Formula & Symmetry & System & Functional & Calculated band-gap energy [eV] & measured \\
\hline
Cu2 Pt3 & No. 166 & - & HSE06 & 0.0 & - \\
In1 N1 Zr3 & No. 63 & - & r2SCAN & 0.0 & - \\
Au1 Ga2 Pt1 & No. 26 & - & PBEsol & 0.0 & - \\
Ge2 W1 & No. 139 & (001) in-plane biaxial strain of -2% & r2SCAN+rVV10 & 0.0 & - \\
C2 Mg1 N2 S2 & No. 14 & - & HSE12s & 4.4 & - \\
Ti2WMoS2Se6 & Pmm2 & -1% biaxial strain in the (010) plane & v2-sregTM & 0.0 & - \\
Cu2 In2 S5 Zn1 & No. 8 & - & HSE06 & 1.2 & - \\
1T-HfSe2 & P-3m1 & - & HSEsol & 1.1 & band gap 1.13 eV (1T octahedral layered) \\
tetragonal Pt2Si & - & - & rMS-RPBEl & 0.0 & - \\
Ge1 Mn8 & No. 139 & (001) in-plane biaxial strain of -0.8% & PBEsol & 0.0 & - \\
double perovskite Sr2InTaO6 & - & - & HSE06 & 5.9 & band gap 3.84 eV (powder, diffuse reflectance) \\
Al & No. 225 & - & r2SCAN+rVV10 & 0.0 & band gap 0 eV (a metal, no gap) \\
Cu1 Na1 Ni3 O8 & No. 166 & - & HSE06 & 2.7 & - \\
GeCPH6Cl3 & P1 & - & HSE06 & 4.0 & - \\
Hg1 I1 K1 & No. 129 & - & HSE06 & 1.0 & - \\
MgHg3Se4 & R3m & - & r2SCAN0 & 1.2 & - \\
Br1 Cl3 Cs2 Sn1 & No. 107 & - & B3LYP & 2.7 & - \\
O6 Te1 Y2 & No. 19 & - & r2SCAN & 4.1 & - \\
C10H8N2O7P2Sn3 & No. 2 & - & HSE06 & 2.7 & - \\
Bi1 Nd1 O1 S2 & No. 129 & - & MVS & 0.6 & - \\
F8 Np1 Rb2 Tl1 & No. 119 & - & HSE06 & 2.3 & - \\
Be3WN4 & P-43m & - & HSE06 & 4.5 & - \\
Fr2Cu3CoF12 & C2/m & - & HSE06 & 0.0 & - \\
Ag2ZrTeO6 & R-3 & - & HSE06 & 3.5 & - \\
La1 Se2 & No. 14 & - & GW (G0W0 from r2SCAN) & 0.8 & La1 Se2 (P21/c): band gap 1.06 eV (film, optical transmission) \\
KSc2NbO6 & R3 & - & r2SCAN & 3.9 & - \\
Cs1 F6 Tl1 Zr1 & No. 149 & - & SCAN0 & 7.3 & - \\
Br6 Cl2 Pb3 Sn1 & No. 12 & - & r2SCAN+rVV10 & 2.4 & - \\
Rb4Br2IClF4 & Amm2 & on the lattice of Cs4Br2IClF4 & PBEsol & 2.3 & - \\
Cu4 In1 Mn1 & No. 216 & +1% [110] uniaxial strain & PBEsol+DMFT & 0.0 & - \\
Be1 S1 Te3 Zn3 & No. 160 & - & PBEsol & 0.6 & - \\
Ba4 K1 Mg4 Na7 O32 P8 & No. 1 & - & r2SCAN & 6.0 & - \\